## BaMg2Mo3O12 (No. 198)
r2SCAN+U results
density: 3.64 g/cm³
energy above competing phases: 84 meV/atom

## SrTiCl6 (No. 84)
r2SCAN+rVV10 with independent particles and HSE06's gap results
electronic permittivity by independent particles: 3.71
Abbe number: 13.3
spread of the onset of absorption between polarisations: 0.06 eV
limiting solar efficiency of a film 500 nm thick: 1.3 %
absorption coefficient at 589 nm: 0.00 per μm

## CuHgAlSe3 (No. 8)
HSE06 hybrid DFT results
volume: 24.2 Å³/atom

## V4AlGeC2 (No. 187)
r2SCAN meta-GGA results
density: 5.77 g/cm³
energy above competing phases: 4 meV/atom
cohesive energy: 5.73 eV/atom
states at Fermi level: 0.42 per eV per atom

## B1 NaF
r2SCAN+D3(BJ)-ATM results
theoretical band gap: 7.37 eV
experiment: band gap = 11.5 eV (approximate value)

## MoSi2-type Ti2Pd (I4/mmm), +0.75% biaxial strain in the (001) plane
MEAM (force field) results
remark: doubtful: it relaxed to a cell whose proportions differ from the given one's by over 8%
lowest optical phonon at the zone centre (negative if imaginary): 187.3 cm⁻¹

## La2NBr2F (Ibam)
r2SCAN meta-GGA results
lattice thermal conductivity in its best direction at 300 K by the Boltzmann equation in r2SCAN: 4.27 W/(m K)
free path beyond which half of the heat is carried at 300 K by the Boltzmann equation in r2SCAN: 10.4 nm
mean lattice thermal conductivity with one isotope of each element at 300 K by the Boltzmann equation in r2SCAN: 2.54 W/(m K)
share of the heat-carrying phonons' scattering that is by four-phonon collisions at 300 K by the Boltzmann equation in r2SCAN: 10 %

## La2Cd2(CN2)5 (No. 12)
r2SCAN meta-GGA results
density: 4.29 g/cm³
energy above competing phases: 24 meV/atom
cohesive energy: 5.57 eV/atom

## CaTh2N2F4 (No. 139), temperature: 300
GGA-PBEsol results
share of the heat-carrying phonons' scattering that is by four-phonon collisions at 300 K by the Boltzmann equation in PBEsol: 9 %
free path beyond which half of the heat is carried at 300 K by the Boltzmann equation in PBEsol: 6.6 nm

## Cu (Fm-3m), at 8 GPa
GFN1-xTB (tight binding) results
volume: 12.8 Å³/atom
experiment: Cu (Fm-3m) at ambient pressure: volume = 11.49 Å³/atom (180 K, diffraction)

## CdIn2SnSe4 (No. 121)
r2SCAN+rVV10 results
volume: 27.3 Å³/atom

## B2 MgAg
r2SCAN meta-GGA results
density of states within about 0.2 eV of the Fermi level: 0.269 states/eV per atom
mean Fermi velocity: 13.25 10⁵ m/s
Drude plasma energy (mean over directions): 8.647 eV
resistivity times mean free path, ρλ (mean over directions): 9.183 10⁻¹⁶ Ω m²

## Nb4Al2CN (P-3m1)
GGA-PBE results
volume: 14.5 Å³/atom

## CsZnP (No. 194)
r2SCAN+rVV10 results
density: 4.58 g/cm³
energy above competing phases: -78 meV/atom
cohesive energy: 2.55 eV/atom

## LiNi3Al4 (P4/mmm)
r2SCAN meta-GGA results
volume: 12.4 Å³/atom

## MnFe2S4 (R3m)
r2SCAN meta-GGA results
density: 3.89 g/cm³
cohesive energy: 4.15 eV/atom
states at Fermi level: 0.54 per eV per atom

## LiLa6Al3Se14 (No. 143)
r2SCAN meta-GGA results
density: 5.40 g/cm³
energy above competing phases: -2 meV/atom
cohesive energy: 4.88 eV/atom

## Ag2IrNbS4 (No. 160)
r2SCAN+rVV10 results
magnetic moment: 0.00 μB/atom

## chalcopyrite LiInTe2 (No. 122)
GGA-PBE results
density: 4.59 g/cm³
energy above competing phases: -47 meV/atom
cohesive energy: 2.82 eV/atom
experiment: density = 4.87 g/cm³ (tetragonal)

## half-Heusler HfCoSb
HSE06 hybrid DFT results
theoretical band gap: 1.50 eV

## Ru3Cu (No. 187)
MACE-MPA-0 (machine-learned potential) results
lowest optical phonon at the zone centre (negative if imaginary): 104.6 cm⁻¹

## Tl4Au6S5 (No. 157)
GGA-PBEsol results
theoretical smallest direct gap: 0.903 eV

## W2NbCN2 (No. 156)
r2SCAN meta-GGA results
theoretical band gap: 0.00 eV

## c-BN
HSE06 hybrid DFT results
theoretical band gap: 5.81 eV
experiment: band gap = 6.1 eV (zinc blende, indirect)